| Compound | Symmetry | System | Functional | Energy gap from paramagnetic DMFT [eV] | m*/m$_{band}$ (DMFT) | Sommerfeld constant per formula unit calculated within DMFT [mJ/(mol K²)] | Largest long-time local moment (z component, paramagnetic DMFT) [μB] | Highest DMFT-calculated instantaneous local moment along the quantization axis [μB] | observed |
|---|---|---|---|---|---|---|---|---|---|
| LiFeAs | P-62m | double counting: fixed, kelvin: 600 | PBEsol+DMFT at 600 K with a fixed double counting, paramagnetic | 0.0 | 4.9 | 60.3 | 2.1 | 2.47 | LiFeAs (P4/nmm): Sommerfeld coefficient = 9.99 mJ/(mol K²) (above the critical temperature, by relaxation calorimetry, on a single crystal) |
| B31 MnP | - | double counting: fixed, kelvin: 600 | PBEsol+DMFT at 600 K with a fixed double counting, paramagnetic | 0.0 | 2.3 | 14.0 | 1.1 | 2.19 | MnP (Pnma): band gap = 0 eV (a metal, no gap), Sommerfeld coefficient = 8.3 mJ/(mol K²) (roughly) |